Compound	Symmetry	System	measured	Functional	Remark	Result
Mn3Fe2Co2	Fmmm	under an applied pressure of 3 GPa	-	DFT (r2SCAN)	-	lattice constant a 2.956 Å; lattice constant b 4.155 Å; lattice constant c 28.53 Å; density 7.474 g/cm³; mean distance to the nearest neighbour 2.446 Å; shortest distance from Fe to its first shell of neighbours 2.399 Å
ordered TiPtS1.5Se2.5	Pm	substitutional Cl impurity at the S site (site 3 of 3), with 8.33% chlorine	-	r²SCAN+D3(BJ)	-	lattice constant a 6.193 Å; lattice constant b 3.575 Å; lattice constant c 11.26 Å; mean distance from the doped site to its 3 nearest neighbours 2.524 Å; change in volume per atom -0.311 %
MgCd2Zn2S5	Imm2	+0.5% biaxial strain in the (001) plane	-	hybrid DFT (HSE06)	-	lattice constant a 4.005 Å; lattice constant b 4.006 Å; lattice constant c 28.29 Å; density 3.953 g/cm³; mean distance to the nearest neighbour 2.437 Å; shortest distance from Cd to its first shell of neighbours 2.530 Å
Ti3Ni4	R-3	-	a = 11.177, c = 5.058 Å (293 K, diffraction)	DFT (r2SCAN)	-	lattice constant a 11.16 Å; lattice constant c 5.010 Å; density 6.976 g/cm³; mean distance to the nearest neighbour 2.432 Å; shortest distance from Ni to its first shell of neighbours 2.420 Å; longest distance from Ni to its first shell of neighbours 3.083 Å
calcite-type magnesium carbonate	-	-	a = 4.633, c = 15.016 Å (magnesite, synthetic)	vdW-DF3-opt2	-	lattice constant a 4.657 Å; lattice constant c 14.940 Å
KClF6	R-3	-	-	DFT (r2SCAN)	doubtful: two programs disagree under PBEsol	lattice constant a 7.402 Å
Fe5Ge3	P63/mcm	substitutional In impurity at the Ge site, 1 in every 12 substituted	-	DFT (PBEsol)	-	lattice constant a 6.980 Å; lattice constant c 4.723 Å; mean distance from the doped site to its 11 nearest neighbours 2.736 Å; change in volume per atom 3.791 %
MnS2	R-3m	-	MnS2 (pyrite, Pa-3): density 3.4816 g/cm³ (301 K, X-ray diffraction)	rev-vdW-DF2	-	lattice constant a 3.301 Å; lattice constant c 33.01 Å; density 3.807 g/cm³; mean distance to the nearest neighbour 2.320 Å; mean spacing of the layers 5.502 Å
SrMnZnP	P4/nmm	-	-	DFT (PBEsol)	-	lattice constant a 3.680 Å; lattice constant c 11.57 Å; density 5.061 g/cm³; mean distance to the nearest neighbour 2.542 Å
Ba3Lu2Se6	I4/mmm	-	-	DFT (PBEsol)	-	lattice constant a 5.234 Å; lattice constant c 25.58 Å; density 5.856 g/cm³; mean distance to the nearest neighbour 2.784 Å
FeCoB2	Amm2	substitutional Ni impurity at the Co site, ε_biaxial = +2%, strain plane (100) in the ordered-cell basis, Ni doping level 25%	-	DFT (PBEsol)	-	lattice constant a 2.942 Å; lattice constant b 2.887 Å; lattice constant c 7.401 Å; mean distance from the doped site to its 7 nearest neighbours 2.149 Å; change in volume per atom 0.177 %
Ba2V4Te3O18	C2/c	-	-	DFT (PBEsol)	-	lattice constant a 19.983 Å; lattice constant b 5.577 Å; lattice constant c 14.662 Å; cell angle β 99.20 degrees